At the r²SCAN+rVV10 level, Sb48Ge17Te35 glass (remark: a learned potential made the glass) shows a density ρ of 5.93 g/cm^3.
According to DFT (r2SCAN), trigonal barium metatantalate (space group P-31m) has a frequency of the lowest Γ-point optical mode (negative values denote imaginary frequencies) of 19.28 cm⁻¹, an average electronic part of the relative permittivity of 3.700, a zero-frequency electronic refractive index (directional average) of 1.924 and an optical birefringence (extraordinary minus ordinary) of -0.241.
At the DFT (r2SCAN) level, tetragonal Ni2RuRh5 (space group I4/mmm) shows a reflectivity for light of wavelength 450 nm of 73 %, a reflectivity for light of wavelength 550 nm of 76 %, a reflectivity for light of wavelength 633 nm of 77 % and a reflectivity for light of wavelength 650 nm of 78 %.
At the r²SCAN+U level, Sr3Fe2MoO9 (space group C2/m) shows an electron effective mass of 1.80 m_0.
In the lab, Y2C (R-3m) shows a work function of 2.9 eV (polycrystal, photoelectron spectroscopy). At the r²SCAN+D4 level, the (10-14) facet of diyttrium carbide electride shows a work function of 2.73 eV.
According to r²SCAN+rVV10, C2H6MnO6P2 (space group P-1) has a root-mean-square displacement of oxygen atoms along a at 298 K of 0.111 Å, a r.m.s. amplitude of vibration of oxygen parallel to the b axis at 298 K of 0.109 Å and a root-mean-square displacement of oxygen along the c axis at 298 K of 0.129 Å.
According to DFT (r2SCAN), orthorhombic TmNiGe (space group Pnma) has a real dielectric function ε_1(633 nm) of 2.9 and an imaginary relative permittivity (2nk) at 633 nm of 17.
At the DFT (r2SCAN) level, tetragonal PrNi2Si2 (space group I4/mmm) shows a 5d orbital population per Pr atom (occupied states) of 2.4, a barycentre of the filled part of the Pr 5d band referenced to the Fermi energy of -2.73 eV, a 3d orbital population per Ni atom (occupied states) of 8.9, a barycentre of the filled part of the Ni 3d band referenced to the Fermi energy of -2.18 eV, a 3p orbital population per Si atom (occupied states) of 3.0 and a barycentre of the filled part of the Si 3p band referenced to the Fermi energy of -3.30 eV.
According to DFT (r2SCAN), monoclinic Nd4N2Se3 (space group C2/c) has an rms atomic displacement of neodymium per Cartesian direction at 0 K of 0.035 Å, an rms atomic displacement of nitrogen per Cartesian direction at 0 K of 0.056 Å and an rms atomic displacement of selenium per Cartesian direction at 0 K of 0.044 Å.
At the r²SCAN+rVV10 level, Mn4Si7 (space group P-4c2) shows a maximum local moment m_max of 0.54 μB and a magnetic polarization J of 0.00 T.
At the MVS level, GdCuMnGe2 (space group I-4m2) (-1.2% biaxial strain in the (100) plane) shows a density of states within about 0.2 eV of the Fermi energy of 0.386 states/eV per atom, a spin polarisation in the vicinity of the Fermi level of -40.19 % and a maximum spin magnetic moment on a single atom of 6.838 μB.
According to optB88-vdW, In2GeS (space group I-42d) has a ΔE_f of -0.30 eV atom⁻¹.
According to hybrid DFT (HSE06), monoclinic Na3Mn2Br8 (space group C2/m) has a computed E_g (one spin channel) of 4.45 eV.
According to DFT (r2SCAN), the (103) facet of orthorhombic La2BiO2 (space group Cmme) has a surface formation energy of 0.71 J/m².
At the DFT (r2SCAN) level, orthorhombic TiTa6Ru5 (space group Cmmm) shows a 3d orbital population per Ti atom (occupied states) of 3.2, a barycentre of the filled part of the Ti 3d band referenced to the Fermi energy of -1.57 eV, a 5d orbital population per Ta atom (occupied states) of 3.8, a barycentre of the filled part of the Ta 5d band referenced to the Fermi energy of -3.34 eV, a 4d orbital population per Ru atom (occupied states) of 7.3 and a barycentre of the filled part of the Ru 4d band referenced to the Fermi energy of -3.72 eV.
At the HSE06 with spin–orbit coupling level, the Si/Ge0.59375Si0.40625 heterojunction grown on Si(110) shows a CBO (Ge0.59375Si0.40625 − Si) of 0.136 eV, a VBO (Si − Ge0.59375Si0.40625) of -0.643 eV, a computed energy gap of Si of 1.123 eV and a computed energy gap of Ge0.59375Si0.40625 of 0.616 eV.
According to DFT (LDA), CsMnCl3 (space group Pm-3m) has a maximum spin magnetic moment on a single atom of 4.150 μB.
At the DFT (r2SCAN) level, triclinic ZnInF4 (space group P1) (remark: signs depend on the cell's orientation) shows an ionic contribution to the electro-optic coefficient r61 of -2.14 pm/V, an ionic contribution to the electro-optic coefficient r21 of -1.69 pm/V, an ionic contribution to the electro-optic coefficient r13 of -1.56 pm/V, an ionic contribution to the electro-optic coefficient r11 of -0.91 pm/V, an ionic contribution to the electro-optic coefficient r41 of 0.77 pm/V and an ionic contribution to the electro-optic coefficient r33 of 0.76 pm/V.
At the DFT (r2SCAN) level, monoclinic zirconium selenite (space group P2_1/c) shows an average on-site harmonic force constant for zirconium of 346 N/m, an average on-site harmonic force constant for selenium of 557 N/m and an average on-site harmonic force constant for oxygen of 235 N/m.
At the DFT (PBEsol) level, tetragonal TaRu3Ge2 (space group P4/mmm) (+1.6% [001] uniaxial strain, lateral dimensions fixed) shows a frequency of the lowest Γ-point optical mode (negative values denote imaginary frequencies) of 79.74 cm⁻¹.
According to DFT (r2SCAN), monoclinic TlSmW2O8 (space group C2/c) (absolute temperature 300 K) has a frequency at which the normalised accumulated lattice thermal conductivity for 100 nm crystallites reaches 50% of 78 cm⁻¹ and a frequency at which the normalised accumulated lattice thermal conductivity for 100 nm crystallites reaches 90% of 373 cm⁻¹.
According to r²SCAN+rVV10, corundum-type Al2O3 (0001) covered by Cr (110) has a separation between the metal and substrate slabs of 2.06 Å.
At the r²SCAN+U level, NiSi(BO3)2 (space group R-3) shows a single-crystal elastic constant C15 of -2.9 GPa.
According to r²SCAN+rVV10, monoclinic Sn2SiS4 (space group P2_1/c) has a valence-band hole effective mass at an angle of 27° to c of 1.1 m_0, an effective mass of holes at 27° to the bc-plane normal of 1.6 m_0 and a hole mass along the b-axis of 2.5 m_0.